Ca1 F12 Nb2 (C2, No. 5), n-type conduction by r²SCAN + spin-orbit coupling (remark: The electrons are so heavy that they may hop rather than move in bands, which the calculation assumes) -> (S²σ/τ)_max at T = 300 K 2.9 ×10¹⁰ W/(m K² s), (S²σ/τ)_max at T = 600 K 2.6 ×10¹⁰ W/(m K² s), (S²σ/τ)_max at T = 900 K 2.2 ×10¹⁰ W/(m K² s)
Bi2Al4O9 (Pbam) by Boltzmann equation in r²SCAN -> relative coherence contribution to the lattice thermal conductivity at 300 K (BTE, r2SCAN) 5.66 %, ratio of κL in the most conductive direction to that in the least conductive at 300 K (Boltzmann transport, r²SCAN) 1.23, lattice thermal conductivity along the least conductive direction at 300 K (r2SCAN) 7.70 W/(m K), mean relative phonon linewidth at 300 K (BTE, r2SCAN) 1.19 %, average lattice thermal conductivity at 300 K from the Boltzmann transport equation with r2SCAN 8.77 W/(m K)
Cs1 O3 V1 (Pbcm, No. 57) by r²SCAN + spin-orbit coupling -> spin splitting of the valence band 0.00 meV, valence-band spin-splitting coefficient α 0.00 eV Å, spin-orbit-induced spin splitting in the conduction band 0.00 meV, conduction-band spin-splitting coefficient α 0.00 eV Å
H5 In2 Re1 (I4mm, No. 107) by r²SCAN+rVV10 -> nearest-neighbour bond length d(Re–H) 1.67 angstrom, nearest-neighbour bond length d(In–H) 2.51 angstrom
Br4 Li1 Ti1 (P2/m, No. 10) by HSE06 hybrid DFT -> largest magnitude of the magnetisation integrated over one Ti-centred atomic sphere 0.85 Bohr magnetons
Cu2 O3 Si1 (Cmc2_1, No. 36) by r2SCAN meta-GGA -> me* 0.77 m_0
Cl2 Cs2 F2 Pb1 (I4/mmm, No. 139) by r²SCAN+rVV10 -> electron effective mass in the ab plane 0.54 m_0, electron effective mass me* along the c direction 1.1 m_0
C1 Cl1 N1 (R3m, No. 160) by SevenNet-0+D3(BJ) (machine-learned potential) -> atomic volume 20.6 A^3/atom; vs lab value: C1 Cl1 N1 (Pmmn): volume = 21.63 Å³/atom (diffraction)